{"compound": "cesium arsenide", "space_group": "P6_3cm, hexagonal", "method": "HSEsol", "enthalpy of formation [eV atom⁻¹]": -0.34}
{"compound": "AgCuSr", "space_group": "I-4m2, tetragonal", "method": "DFT (r2SCAN)", "enthalpy of formation [eV atom⁻¹]": -0.13}
{"compound": "PtHg5", "space_group": "P-62m", "method": "DFT (r2SCAN)", "remark": "doubtful: it relaxed to a cell whose proportions differ from the given one's by over 8%", "enthalpy of formation [eV atom⁻¹]": 0.16}
{"compound": "Be4S3O", "space_group": "P-43m", "method": "DFT (r2SCAN)", "enthalpy of formation [eV atom⁻¹]": -1.48}
{"compound": "Cl4KTl", "space_group": "I4_1/a, tetragonal", "method": "PET-MAD-S 1.6 (machine-learned potential)", "enthalpy of formation [eV atom⁻¹]": -1.39}
{"compound": "Na3CeNp2Se6", "space_group": "C2/m", "method": "r2SCAN+rVV10", "enthalpy of formation [eV atom⁻¹]": -1.81}
{"compound": "AsCuS", "space_group": "P-3m1, trigonal", "observed": "AsCuS (Pnma): formation enthalpy -64.3 kJ/mol, or -0.222 eV per atom (at 298 K, by electromotive force measurements)", "method": "DFT (r2SCAN)", "enthalpy of formation [eV atom⁻¹]": -0.17}
{"compound": "HfO6PtSr2", "space_group": "Fm-3m, cubic", "method": "WC", "enthalpy of formation [eV atom⁻¹]": -2.54}